DFT results

Q: What does r2SCAN+U give for Sr2NiUO6 (R-3)?
A: The V/N is 14 Å³ per atom.

Q: What does r2SCAN+rVV10 give for CsTaSe3 (Cmc2_1, orthorhombic)?
A: The V/N is 30 Å³ per atom.

Q: What does DFT-r2SCAN give for Y2Mg3Rh8Bi3 (Pm-3m, cubic)?
A: The V/N is 18 Å³ per atom.

Task: estimate the DFT-PBEsol result for AlB2N3 (I-4m2, tetragonal) (-0.8% biaxial strain in the (001) plane).
Answer: V/N 7 Å³ per atom

Task: estimate the PW91 result for body-centered cubic elemental sodium (at 4 GPa).
Answer: V/N 27 Å³ per atom
As measured, Na (Im-3m) at ambient pressure has a volume of 37.98 Å³/atom (78 K, diffraction).

Task: estimate the r2SCAN+D3(BJ) result for disodium telluride (Fm-3m, cubic) (at 6 GPa).
Answer: V/N 26 Å³ per atom
In the lab, Na2Te (Fm-3m) at ambient pressure shows a volume of 32.42 Å³/atom (diffraction).

Q: What does PET-OMat-S (machine-learned potential) give for cubic gallium monophosphide (at 0.5 GPa)?
A: The V/N is 21 Å³ per atom.
Experimentally, GaP (F-43m) at ambient pressure has a volume of 20.24 Å³/atom (diffraction).

Task: estimate the DFT-r2SCAN result for Cs2PaTaO6 (Fm-3m).
Answer: V/N 16 Å³ per atom

Task: estimate the DFT-r2SCAN result for CrSiB (Cmcm, orthorhombic).
Answer: V/N 9 Å³ per atom

Q: What does r2SCAN+rVV10 give for vacancy-ordered double perovskite rubidium hexachloropalladate(IV) (Fm-3m, cubic)?
A: The V/N is 26 Å³ per atom.
Measurements on it find a volume of 27.69 Å³/atom (diffraction).

Q: What does r2SCAN+rVV10 give for KCu2TaSe4 (Ama2, orthorhombic)?
A: The V/N is 25 Å³ per atom.
As measured, it has a volume of 25.52 Å³/atom (diffraction).

Q: What does DFT-r2SCAN give for Sr2SeS (R-3m, rhombohedral)?
A: The V/N is 29 Å³ per atom.